{"formula": "TaSeS", "sg": "R3m", "xc": "r2SCAN", "remark": "the magnetic order is undecided", "maximum magnetic moment on an individual atom [μB]": 0.27, "saturation magnetic polarisation Js [T]": 0.05, "Fermi-level spin polarization magnitude [%]": 30, "energy of the lowest non-ferromagnetic order relative to the ferromagnetic state [meV per magnetic atom]": 0.0}
{"formula": "CaFe4As2", "sg": "P4_2/mnm, tetragonal", "xc": "r2SCAN", "maximum magnetic moment on an individual atom [μB]": 2.85, "saturation magnetic polarisation Js [T]": 1.19, "Fermi-level spin polarization magnitude [%]": 34, "energy of the lowest non-ferromagnetic order relative to the ferromagnetic state [meV per magnetic atom]": 26}
{"formula": "RbPdCrF6", "sg": "Imma", "xc": "r2SCAN", "maximum magnetic moment on an individual atom [μB]": 2.35, "saturation magnetic polarisation Js [T]": 0.08, "energy of the lowest non-ferromagnetic order relative to the ferromagnetic state [meV per magnetic atom]": -40}
{"formula": "NaAgOs2O6", "sg": "P2/c, monoclinic", "xc": "r2SCAN", "maximum magnetic moment on an individual atom [μB]": 1.02, "saturation magnetic polarisation Js [T]": 0.00, "energy of the lowest non-ferromagnetic order relative to the ferromagnetic state [meV per magnetic atom]": -196}
{"formula": "V5F12", "sg": "P2", "xc": "r2SCAN+U", "maximum magnetic moment on an individual atom [μB]": 2.24, "saturation magnetic polarisation Js [T]": 0.39, "energy of the lowest non-ferromagnetic order relative to the ferromagnetic state [meV per magnetic atom]": -24.7}
{"formula": "GdRuSi", "sg": "P4/nmm, tetragonal", "observed": "saturation moment per atom 2.133 μB (magnetization)", "xc": "r2SCAN", "maximum magnetic moment on an individual atom [μB]": 7.23, "saturation magnetic polarisation Js [T]": 1.53, "Fermi-level spin polarization magnitude [%]": 2, "energy of the lowest non-ferromagnetic order relative to the ferromagnetic state [meV per magnetic atom]": 23}
{"formula": "CsFe2As2", "sg": "I4/mmm, tetragonal", "xc": "PBE", "maximum magnetic moment on an individual atom [μB]": 2.15, "saturation magnetic polarisation Js [T]": 0.00, "Fermi-level spin polarization magnitude [%]": 0.0, "energy of the lowest non-ferromagnetic order relative to the ferromagnetic state [meV per magnetic atom]": -59}
{"formula": "CoReO4Cl", "sg": "R3m, rhombohedral", "xc": "r2SCAN", "remark": "the magnetic order is undecided", "maximum magnetic moment on an individual atom [μB]": 2.43, "saturation magnetic polarisation Js [T]": 0.00, "energy of the lowest non-ferromagnetic order relative to the ferromagnetic state [meV per magnetic atom]": 0.0}
{"formula": "MnH2F3(HF2)", "sg": "C2, monoclinic", "xc": "r2SCAN+U+rVV10", "maximum magnetic moment on an individual atom [μB]": 4.13, "saturation magnetic polarisation Js [T]": 0.00, "energy of the lowest non-ferromagnetic order relative to the ferromagnetic state [meV per magnetic atom]": -11}
{"formula": "LiAgF5", "sg": "P4/n, tetragonal", "xc": "r2SCAN", "maximum magnetic moment on an individual atom [μB]": 0.12, "saturation magnetic polarisation Js [T]": 0.00, "energy of the lowest non-ferromagnetic order relative to the ferromagnetic state [meV per magnetic atom]": -20}
{"formula": "La6Mn4P4O7", "sg": "P-4m2, tetragonal", "xc": "r2SCAN", "maximum magnetic moment on an individual atom [μB]": 3.72, "saturation magnetic polarisation Js [T]": 0.00, "energy of the lowest non-ferromagnetic order relative to the ferromagnetic state [meV per magnetic atom]": -553}
{"formula": "Y6CoI10", "sg": "P-1, triclinic", "xc": "r2SCAN+U+rVV10", "maximum magnetic moment on an individual atom [μB]": 1.42, "saturation magnetic polarisation Js [T]": 0.00, "energy of the lowest non-ferromagnetic order relative to the ferromagnetic state [meV per magnetic atom]": -2}